formula & symmetry & system & theory & remark & result & experimental value \\
\hline
TmCoSn & Pnma & (101)-oriented surface, top layer TmSn, then Tm & r²SCAN & - & electron work function 3.51 eV & - \\
TiSiTe & P4/nmm & - & r2SCAN+rVV10 & - & electric field gradient V$_{zz}$ at Ti 0.15 ×10²¹ V/m²; Ti-site field-gradient asymmetry parameter 0.00; magnitude of the Ti quadrupole coupling constant 0.894 MHz; highest-frequency Ti NQR line 0.192 MHz; electric field gradient V$_{zz}$ at Si -4.70 ×10²¹ V/m²; Si-site field-gradient asymmetry parameter 0.00 & - \\
Tl$_{2}$LaYSe$_{4}$ & P2/m & - & r2SCAN+rVV10 & - & E$_{f}$ -1.62 eV per atom & - \\
Cu2HgSnTeSe3 & Cm & - & HSE06 & - & theoretical bandgap energy 0.28 eV & - \\
Tl$_{4}$CdI$_{6}$ & P4/mnc & on the r2SCAN+rVV10 structure & DD-RSH-CAM with spin-orbit coupling & - & theoretical bandgap energy 2.60 eV & optical gap = 2.8 eV (at an unstated temperature) \\
Mg4IrZn2 & R-3m & - & r²SCAN & - & G 41.9 GPa; E-modulus 104 GPa; Poisson's ratio 0.24; volumetric mass density 5.59 g/cc; incompressibility K 67.4 GPa; universal anisotropic index 0.71 & - \\
CdHg$_{5}$Te$_{6}$ & P31m & - & SevenNet-l3i5 (machine-learned potential) & - & G$_{VRH}$ 11.43 GPa; Hill-averaged Young's modulus 30.79 GPa; largest normal-mode wavenumber at the simulation cell's Brillouin-zone center 133.1 cm^-1; CdTe–HgTe mixing energy (P63mc endmembers as reference) 1.866 meV per atom; Poisson's ratio (Voigt–Reuss–Hill average) 0.347; polycrystalline longitudinal sound velocity 2.634 km/s & - \\
Fe4Ni3Mn & Pmmm & - & r²SCAN & - & net magnetization 2.14 μB per atom & - \\
SrCuF4 & Cmc21 & - & r2SCAN+U & - & mean Sr Bader volume 16.8 Å^3; mean Cu Bader volume 8.9 Å^3; mean F Bader volume 14.0 Å^3 & - \\
C$_{18}$H$_{32}$MnN$_{2}$O$_{8}$P$_{2}$ & P-1 & - & r2SCAN+rVV10 & - & E$_{f}$ -0.51 eV per atom & - \\
Mg$_{6}$SeS$_{2}$Te$_{3}$ & P31m & +0.5% biaxial strain in the (0001) plane & MACE-MPA-0+D3(BJ) (machine-learned potential) & - & volume per atom 28.3 Å3/atom & - \\
silver subfluoride (Ag2F) & P-3m1 & dilute Si solute & r²SCAN & it replaces Ag; with a chemical potential of -0.2 eV for the replaced atom & impurity solution energy relative to its pure element -1.01 eV & - \\